First-principles data

Task: estimate the optB88-vdW result for S_Cu[0] in copper chromium sulfide (CuCrS2) (R3m, no. 160) (supercell size: 28 atoms).
Answer: net magnetic moment of the simulation cell (spin only) 20 Bohr magnetons and largest local spin magnetic moment μ_spin 2.750 Bohr magnetons

Q: What does HSE06 hybrid DFT give for Cs2Ge2O3 (R-3m, no. 166)?
A: The computed minimum direct energy gap is 1.88 eV.

Q: What does r2SCAN meta-GGA give for intermetallic YZrBi (I4/mmm, no. 139)?
A: The bulk modulus K is 74 GPa.

Task: estimate the r²SCAN, quasi-harmonic to first order result for cesium phosphide (Cs3P7) (P4_1, no. 76).
Answer: average linear CTE at 300 K (r2SCAN) 30.2 10⁻⁶/K, average Grüneisen parameter at 300 K (r2SCAN) 0.99 and thermal pressure coefficient αK_T at 300 K calculated with r²SCAN 1.03 MPa/K

Task: estimate the HSE06 hybrid DFT result for 2H-CuGaO2 (P63/mmc).
Answer: computed bandgap energy 2.43 eV
In the lab, CuGaO2 (delafossite) shows an optical gap of 3.6 eV (direct absorption edge).

Q: What does r²SCAN, from the Fermi surface give for B20-type RhGe?
A: The direction-averaged plasma frequency is 1.69 eV.

Q: What does r²SCAN+rVV10 give for LiAgTe (F-43m)?
A: The bulk modulus K is 43 GPa.

Q: What does DFT-LDA give for HfZrSi2O8 (Amm2, no. 38)?
A: The hole conductivity effective mass (directional harmonic mean) is 1.448 m0.

Task: estimate the PBE+D3(BJ) result for a two-dimensional (2D) nanosheet of tantalum molybdenum selenide (TaMoSe4) (Pmmn, no. 59) (thickness of 3 layers).
Answer: cleavage energy Ecl 0.61 J/m^2

Task: estimate the GGA-PBE result for magnesium zinc oxide (Mg3ZnO4) (P4/mmm, no. 123).
Answer: computed direct band gap 3.592 eV

Q: What does GGA-PBE give for LaBi(BO3)2 (Pc, no. 7)?
A: The volumetric mass density is 6.14 g/cm³, the ΔE vs. competing phases is 24 meV atom⁻¹ and the crystal binding energy relative to isolated atoms is 6.24 eV atom⁻¹.

Q: What does r2SCAN meta-GGA give for K2PtCl6-type Rb2TiCl6?
A: The computed direct band gap is 2.499 eV.

Task: estimate the GGA-PBEsol result for intermetallic NaGa2Al2 (I4/mmm, no. 139).
Answer: resistivity ρ at 300 K 9.9 uOhm cm

Task: estimate the r2SCAN meta-GGA result for NaLiCO3 (C2/m, no. 12).
Answer: computed bandgap energy 5.54 eV

Task: estimate the r2SCAN meta-GGA result for Zr2AlSi (Amm2).
Answer: volumetric mass density 5.25 g/cm³, ΔE vs. competing phases 25 meV atom⁻¹, crystal binding energy relative to isolated atoms 5.69 eV atom⁻¹ and DOS at EF 0.48 per eV per atom

Q: What does r2SCAN meta-GGA give for the (011) surface of IrPtSi (Pnma)?
A: The surface energy σ is 2.09 J/m^2.

Task: estimate the r2SCAN meta-GGA result for hafnium indium nitride (Hf3In2N2) (R-3m, no. 166).
Answer: volumetric mass density 11.49 g/cm³, ΔE vs. competing phases 98 meV atom⁻¹, crystal binding energy relative to isolated atoms 5.90 eV atom⁻¹ and DOS at EF 0.51 per eV per atom

Q: What does PBEsol, for the best-conducting or the mean polarisation give for intermetallic Hf3Re (Immm, no. 71) (wavelength: 800, thickness: 10)?
A: The lowest plasmon excitation energy (polarization-averaged or polarized along the best-conducting direction) is 19.41 eV.

Task: estimate the HSE06@PBE result for tantalum niobium oxide (TaNbO5) (Pm, no. 6) (-1% [100] uniaxial strain).
Answer: computed direct band gap 4.288 eV

Task: estimate the PBE+D3(BJ) result for a two-dimensional (2D) nanosheet of Pt3Se4Te2 (P3m1, no. 156) (1-layer-thick film).
Answer: cleavage energy Ecl 0.83 J/m^2

Q: What does r2SCAN meta-GGA give for intermetallic ThFe2Al3 (Cmmm, no. 65)?
A: The volumetric mass density is 6.86 g/cm³, the ΔE vs. competing phases is 50 meV atom⁻¹, the crystal binding energy relative to isolated atoms is 4.65 eV atom⁻¹ and the DOS at EF is 0.41 per eV per atom.

Q: What does r2SCAN meta-GGA give for Tl2Co3O8 (R-3m)?
A: The atomic volume is 11.2 Å3/atom.

Q: What does PBEsol against the same mixture give for lutetium yttrium beryllium boride (LuY2BeB5) (Amm2, no. 38) (compare: mixture)?
A: The ΔE vs. competing-phase mixture (PBEsol) is 71 meV atom⁻¹.

Q: What does GGA-PBE give for Zr2SiB2 (P-6m2)?
A: The volumetric mass density is 5.62 g/cm³, the ΔE vs. competing phases is 164 meV atom⁻¹, the crystal binding energy relative to isolated atoms is 6.72 eV atom⁻¹ and the DOS at EF is 0.24 per eV per atom.

Q: What does r2SCAN meta-GGA give for lithium chromium fluoride (LiCrF4) (Cmmm, no. 65) (remark: the magnetic order is undecided)?
A: The maximum magnetic moment on an individual atom is 2.37 Bohr magnetons, the μ0M is 0.55 T and the lowest energy among non-FM spin configurations, referenced to FM is 0.0 meV per magnetic atom.

Q: What does r²SCAN+U give for manganese fluoride (MnF2) (Fd-3m, no. 227)?
A: The maximum magnetic moment on an individual atom is 4.08 Bohr magnetons, the μ0M is 0.00 T and the lowest energy among non-FM spin configurations, referenced to FM is -29.6 meV per magnetic atom.
In experiments on MnF2 (P42/mnm), the ordered moment is 5.12 μB (for Mn, neutron powder diffraction).

Task: estimate the PET-OMAD-S (machine-learned potential) result for MoSi3C4 (P3m1, no. 156).
Answer: atomic volume 10.9 Å3/atom

Q: What does HSE06 hybrid DFT give for MgBeGeSe4 (I-4, no. 82)?
A: The computed minimum direct energy gap is 2.82 eV.

Task: estimate the r2SCAN meta-GGA result for Na2LiCuTe2 (R3m).
Answer: computed bandgap energy 1.22 eV

Q: What does HSE06 with spin-orbit coupling give for Sc2CI2 (R-3m)?
A: The E_inv (HSE06, negative for inverted bands) is 1.90 eV, the SOC-included electronic gap at the HSE06 level is 0.40 eV and the HSE06 topological band gap is 0.00 eV.

Q: What does MS2 give for magnesium zinc oxide (MgZn2O3) (I4/mmm, no. 139) (remark: doubtful)?
A: The hole conductivity effective mass (directional harmonic mean) is 0.820 m0.

Task: estimate the r2SCAN meta-GGA result for HfIrSn (F-43m).
Answer: volumetric mass density 12.81 g/cm³, crystal binding energy relative to isolated atoms 6.38 eV atom⁻¹ and DOS at EF 1.18 per eV per atom